DFT results

Task: estimate the r2SCAN+rVV10 result for orthorhombic Rb2Pt3USe6 (No. 69).
Answer: electron effective mass m_e* along the a direction 1.1 m₀, electron effective mass along [001] 1.6 m₀ and m_e*[010] 46 m₀

Q: What does r2SCAN+rVV10 give for rhombohedral gallium monosulfide (No. 166)?
A: The lowest zone-center optical phonon frequency (negative if imaginary) is 83.90 1/cm, the directionally averaged lattice thermal conductivity κ_L at 300 K is 23.04 W/m·K, the basal-plane (⊥ c) lattice thermal conductivity at T = 300 K is 33.36 W/m·K, the c-axis lattice thermal conductivity at 300 K is 2.398 W/m·K and the direction-averaged lattice contribution to the thermal conductivity at 300 K with every element isotopically pure is 24.30 W/m·K.
Experiment gives GaS (P63/mmc) a thermal conductivity of 10 W/(m K) (single crystal, in the basal plane, 295 K, steady-state heat flow).

Task: estimate the r2SCAN result for Ba2CaPd4Ge3 (P-4m2).
Answer: main component V_zz of the EFG tensor at Ba -6.67 ×10²¹ V/m², asymmetry parameter of the electric field gradient at Ba 0.11, unsigned quadrupole coupling constant (QCC) of Ba 38.1 MHz, maximum barium nuclear quadrupole resonance (NQR) frequency 19.1 MHz, main component V_zz of the EFG tensor at Ca 3.98 ×10²¹ V/m² and asymmetry parameter of the electric field gradient at Ca 0.00

Q: What does evGW@r2SCAN give for rhombohedral Sc2InAl2N5 (No. 160)?
A: The theoretical min. direct gap is 3.365 eV.

Task: estimate the r2SCAN result for MgZn3S2Se2 (Fmm2).
Answer: ρ_calc 4.192 g cm⁻³, average distance from each atom to its closest neighbor 2.389 Å, unit-cell edge length a 7.899 Å, unit cell dimension b 7.942 Å, unit cell dimension c 11.18 Å and Zn-site bond length averaged over the 4 nearest neighbours 2.401 Å

Task: estimate the r2SCAN with spin–orbit coupling result for orthorhombic NbMnCoIr (No. 47).
Answer: Co orbital moment for magnetization along the b axis 0.051 Bohr magnetons

Q: What does r2SCAN+rVV10 give for hexagonal SrPtSb (No. 187)?
A: The resistivity–mean free path product along the worst axis is 27.3 ×10⁻¹⁶ Ω m².

Task: estimate the r2SCAN with HSE06 band edges result for V_Mg in tetragonal BaMgAsF (No. 129) (remark: further charges may be stable).
Answer: number of unpaired electrons (q = +2) 0.00, number of unpaired electrons (q = -1) 1 and number of unpaired electrons (q = -2) 0.00

Task: estimate the r2SCAN result for Mo_Zn in zinc orthosilicate-II (sublattice concentration 1/16).
Answer: net spin magnetization integrated over the cell 4 Bohr magnetons

Q: What does r2SCAN with spin–orbit coupling give for holes in Zn4Se3S (R3m)?
A: The S (900 K, doping 1e+18 cm⁻³) is 642 μV/K and the S (900 K, doping 1e+19 cm⁻³) is 445 μV/K.

Q: What does HSE06 give for rhombohedral Na3In3TeS8 (No. 166)?
A: The theoretical minimum vertical gap between the valence and conduction bands is 2.35 eV, the theoretical E_gap with SO coupling is 1.87 eV and the theoretical lowest direct energy gap with spin–orbit effects is 2.29 eV.

Task: estimate the r2SCAN+rVV10 result for triclinic Mg2In2Bi (No. 2).
Answer: L* value 90, CIELAB a* 0.00, CIELAB b* -2 and chroma (C*_ab) 2

Q: What does HSE06+D3 give for monoclinic C8H4As2 (No. 14)?
A: The mean distance between the As site and its first-shell neighbors is 1.657 Å.

Q: What does r2SCAN with HSE06 band edges give for Sb_Ge in monoclinic LiHo3Ge2O8F2 (No. 15)?
A: The PL FWHM (300 K, hole capture, initial charge -1) is 0.75 eV.

Task: estimate the HSE06 with spin–orbit coupling result for electrons as charge carriers in trigonal CaCd2Sb2 (No. 164).
Answer: S (900 K, doping 1e+18 cm⁻³) -298 μV/K, S (900 K, doping 1e+19 cm⁻³) -408 μV/K, S (900 K, doping 1e+20 cm⁻³) -232 μV/K and S (900 K, doping 1e+21 cm⁻³) -84 μV/K

Task: estimate the r2SCAN result for orthorhombic MoPd5 (No. 65).
Answer: electronic DOS in a window of about ±0.2 eV centered on the Fermi energy 0.802 states/eV per atom

Q: What does r2SCAN give for orthorhombic osmium ditelluride (No. 58) (at T = 300 K)?
A: The median mean free path (MFP) of heat-conducting phonons is 85 nm, the median v_g (heat carriers) is 2.4 km s⁻¹ and the median phonon scattering time for heat-carrying modes is 37 ps.

Task: estimate the WC result for BaGa2GeO6 (R3) (R3 order with 33% unlike pairs).
Answer: theoretical energy gap 0.96 eV

Q: What does HSE06 give for ε-Ag3Sn (Pmmn) (+1% biaxial strain in the (100) plane)?
A: The theoretical energy gap is 0.00 eV.
Measurements on unstrained Ag3Sn (Pmmn) find a band gap of 0 eV (a metal, no gap).

Q: What does r2SCAN give for Cs3NdCr3O12 (C2/c)?
A: The formation enthalpy is -2.33 eV/atom.

Task: estimate the r2SCAN result for monoclinic FeGeP6 (No. 12).
Answer: reflectivity (450 nm) 48 %, reflectivity (550 nm) 45 %, reflectivity (633 nm) 45 % and reflectivity (650 nm) 45 %

Task: estimate the HSE06 result for electrons in TbVO4 (I41/amd).
Answer: S (900 K, doping 1e+18 cm⁻³) -651 μV/K, S (900 K, doping 1e+19 cm⁻³) -453 μV/K, S (900 K, doping 1e+20 cm⁻³) -259 μV/K and S (900 K, doping 1e+21 cm⁻³) -97 μV/K

Q: What does r2SCAN+rVV10 with HSE06 band edges give for Cr_Cd in wurtzite cadmium(II) telluride (No. 186)?
A: The (0/+) level relative to the valence band maximum is 0.34 eV, the (0/+) level's depth below the conduction band minimum is 1.27 eV, the (−/0) level relative to the valence band maximum is 1.27 eV and the (−/0) level's depth below the conduction band minimum is 0.34 eV.
Experimentally, CdTe (F-43m) has a defect level above the valence band of 1.3 eV (for Cr, single acceptor (0/-)).

Q: What does PBEsol give for MnPt5 (Cmmm)?
A: The a-axis resistivity at 300 K is 9.5 micro-ohm cm, the b-axis resistivity at 300 K is 13 micro-ohm cm and the c-axis resistivity at 300 K is 11 micro-ohm cm.

Task: estimate the WC result for rhombohedral MgHgSeTe (No. 160).
Answer: theoretical min. direct gap 0.158 eV

Task: estimate the PBEsol result for hexagonal V2NP (No. 194).
Answer: theoretical energy gap 0.00 eV

Q: What does r2SCAN give for GaCrV3Se8 (R3m) (at 300 K)?
A: The κ_lat is 5.9 W/m·K, the phonon thermal conductivity of the isotopically pure crystal is 6.0 W/m·K, the lattice thermal conductivity κ_L for 100 nm grains is 2.9 W/m·K, the thermal diffusivity due to phonons is 3.2 mm²/s, the C_V is 1.82 MJ/(m³ K) and the heat-capacity-weighted anharmonic linewidth-to-frequency ratio in percent is 1.1.

Task: estimate the HSE06 result for Mo2O3F (Cmcm).
Answer: size of the largest magnetic moment inside any molybdenum atomic sphere 1.51 Bohr magnetons

Task: estimate the HSE06 result for tetragonal K2CaThF8 (No. 119).
Answer: theoretical minimum vertical gap between the valence and conduction bands 9.09 eV, theoretical E_gap with SO coupling 9.08 eV and theoretical lowest direct energy gap with spin–orbit effects 9.09 eV

Task: estimate the r2SCAN+rVV10 result for triclinic C10H14B2CdCl4N2O4 (No. 2).
Answer: ⟨V_Bader⟩(N) 12.9 Å^3, ⟨V_Bader⟩(H) 3.9 Å^3, ⟨V_Bader⟩(Cd) 16.0 Å^3, ⟨V_Bader⟩(B) 2.0 Å^3, ⟨V_Bader⟩(C) 10.6 Å^3 and ⟨V_Bader⟩(O) 18.8 Å^3

Task: estimate the r2SCAN+rVV10 result for ZrAlOxNy glass (Zr:Al = 77:23, O:N = 72:28) (remark: a learned potential made the glass).
Answer: average Al Born effective charge Z* 3.00 e, average N Born effective charge Z* -3.14 e, average O Born effective charge Z* -2.55 e and average Zr Born effective charge Z* 4.94 e

Q: What does MS1 give for the (001) surface plane of monoclinic silver(I) tellurite (No. 14) (slab thickness = 7.2 Å)?
A: The VBM depth below vacuum is 4.79 eV.